First-principles data

Compound, Symmetry, System, Method, Remark, Result, lab value
CoNi2Cu, R-3m, -, r²SCAN, without LO-TO splitting, ω_max(Γ) 293 cm^-1, -
LaHfNbO6, P-31c, -1% biaxial strain in the (0001) plane, PBEsol, -, min. optical phonon freq. at Γ (imag. as negative) 64.14 cm^-1; direction-averaged optical dielectric constant 4.710; long-wavelength index of refraction (isotropic average) 2.170; double refraction (n_e − n_o) -0.181, -
AuInTe2, I-42m, -, HSE06 + SOC, -, thermoelectric power of the undoped crystal at 900 K -455 μV/K, -
YPd5Ga2, I4/mmm, neutral missing Ga atom (VGa), r²SCAN, -, total magnetic moment change ΔM upon vacancy formation 0.00 Bohr magnetons, -
Rh2NbIn, I4/mmm, -, r²SCAN, -, formation energy per atom -0.53 eV per atom, -
"ZnSnP2(100)/InP(100) junction, lattice match 2", -, -, HSE06, not checked against measurements, valence-band edge of ZnSnP2 above that of InP 0.16 eV; conduction-band edge of ZnSnP2 above that of InP 0.49 eV, -
In3HfI7, Cm, -, r2SCAN+rVV10, -, per-atom electron population of the occupied In(5s) states 1.9; DOS-weighted average of E − E_VBM over occupied In 5s states -3.19 eV; per-atom electron population of the occupied In(5p) states 1.0; per-atom electron population of the occupied Hf(5d) states 2.7; per-atom electron population of the occupied I(5p) states 5.2; DOS-weighted average of E − E_VBM over occupied I 5p states -2.47 eV, -
LuInOSe2, P4/nmm, -, r²SCAN, -, formation energy per atom -1.95 eV per atom, -
L10 MnIr, P4/mmm, isolated Ag solute atom, r²SCAN, it replaces Ir, solution energy referenced to the solute chemical potential at saturation 0.71 eV; volume change 5.0 Å³ per solute atom, -
Ca2Pt4Sn3, Cmce, -, r²SCAN, -, plasma energy ħω_p 4.03 eV; √⟨v_F²⟩ 5.66 ×10⁵ m/s; electrical resistivity times electron MFP 18.4 ×10⁻¹⁶ Ω m²; minimum plasma energy ħω_p 3.76 eV; ħω_p (max) 4.29 eV; ρλ product along the best axis 17.3 ×10⁻¹⁶ Ω m², -
BaSrCuO2Se, I4/mmm, +0.5% biaxial strain in the (001) plane, PET-MAD-S 1.6 (machine-learned potential), -, min. optical phonon freq. at Γ (imag. as negative) 83.04 cm^-1, -
Tl2MnUSe4, P2/m, -, r2SCAN+rVV10, -, shortest Mn–Se bond length 2.74 Å; shortest U–Se bond length 2.80 Å; shortest Tl–Se bond length 3.26 Å, -
C18H30Ag6N4O18S2, P-1, -, r2SCAN+rVV10, -, elastic stiffness C24 -2.4 GPa; elastic stiffness C25 -0.4 GPa; elastic stiffness C26 -0.5 GPa; elastic stiffness C34 3.9 GPa; elastic stiffness C35 -0.7 GPa; elastic stiffness C36 0.0 GPa, -
Y3Zn2Ga7, Cmmm, -, r²SCAN, -, ρλ product along the least favorable axis 26.5 ×10⁻¹⁶ Ω m², -
Ti4FeCo3, P4/mmm, -, r²SCAN, -, interband contribution to ε_2 at 3 eV 27; interband contribution to ε_2 at 5 eV 9.3, -
TiFeCuSn, F-43m, -, r²SCAN, -, formation energy per atom -0.12 eV per atom, -
monolayer antimonene on Zr(0001), -, -, r2SCAN+rVV10, the sheet didn't stay whole, ideal work of separation (unrelaxed) 3.36 J m⁻²; sheet-to-surface distance 2.41 Å; work function Φ of the contact 4.33 eV; sheet-induced vacuum level shift -0.166 eV, -
Mg3MoN4, Pmn21, -, r²SCAN, -, K_0 128 GPa, -
Y3GaS6, Cmc21, "H interstitial defect (H_i), in the growth that favours it most", r2SCAN with HSE06 band edges, -, E_form at the VBM (q = +1) -0.19 eV; E_form at the VBM (q = 0) 2.55 eV; E_form at the VBM (q = -1) 3.39 eV, -
hcp Hf, P63/mmc, at 600 K, r²SCAN, "metallic, and in good metals electrons carry most of the heat; by r2SCAN, their part is 26 W/(m K) at 300 K; the lattice part leaves out scattering by electrons, so may be too high", "lattice heat conductivity 8.0 W/m·K; isotopically pure lattice thermal conductivity 8.1 W/m·K; phonon thermal conductivity for a grain size of 100 nm 6.7 W/m·K; lattice contribution to the thermal diffusivity 4.4 mm²/s; isochoric heat capacity per unit volume 1.84 MJ/(m³ K); anharmonic linewidth/frequency (heat-capacity-weighted, %) 1.4", -
C7H11MnN2O4P, P21, -, r2SCAN+rVV10, -, elastic stiffness C44 11.1 GPa; elastic stiffness C55 8.1 GPa; elastic stiffness C66 20.9 GPa; elastic stiffness C15 -2.1 GPa; elastic stiffness C25 -4.1 GPa; elastic stiffness C35 -5.6 GPa, -
MnB4, P21/c, -, rVV10, -, K_0 268 GPa, "bulk modulus = 254 GPa (monoclinic, Peierls-distorted, synchrotron powder X-ray diffraction in diamond anvil cell)"
ScIn2N3, P-3m1, "(10-10) surface, 5.6 Å film", LDA, doubtful: it includes the strain energy of another functional's geometry, γ_surf 2.73 J m⁻², -
"amorphous iron-silicon-boron (65 at.% Fe, 10 at.% Si and 25 at.% B)", -, -, r²SCAN, a learned potential made the glass, "vibrational specific heat (harmonic, T = 500 K) 0.554 J/g·K; vibrational specific heat (harmonic, T = 600 K) 0.566 J/g·K", -
InGa4P3Sb2, R3m, -, PBEsol, -, min. optical phonon freq. at Γ (imag. as negative) 36.07 cm^-1, -
V4O7F5, P1, -, r2SCAN+U, -, elastic stiffness C44 45.9 GPa; elastic stiffness C55 63.2 GPa; elastic stiffness C66 39.7 GPa; elastic stiffness C14 -19.3 GPa; elastic stiffness C15 11.6 GPa; elastic stiffness C16 -3.6 GPa, -
Co2Ta2O7, C2/m, -, r2SCAN+U, -, electron m* at 17° relative to [10−1] 1.7 m_e; electron m* at 4° relative to [101] 1.9 m_e, -
FePt2, I41/amd, -, r²SCAN, -, formation energy per atom -0.31 eV per atom, -
ThUO4, R-3m, -, r2SCAN+U, -, formation energy per atom -3.98 eV per atom, -
Sr2Ni3PdGe4, P-4m2, -, r²SCAN, -, K_0 93 GPa, -
Cs3BiU2Se9, P-3m1, -, r2SCAN+rVV10, -, mean Bader atomic volume of cesium 37.1 Å³; mean Bader atomic volume of bismuth 22.5 Å³; mean Bader atomic volume of uranium 18.8 Å³; mean Bader atomic volume of selenium 35.4 Å³, -
Cu2HgSiSeS3, Cm, "(010) surface, Cu termination above S, from the bulk band edges", r²SCAN, -, conduction band minimum below the vacuum level 4.95 eV, -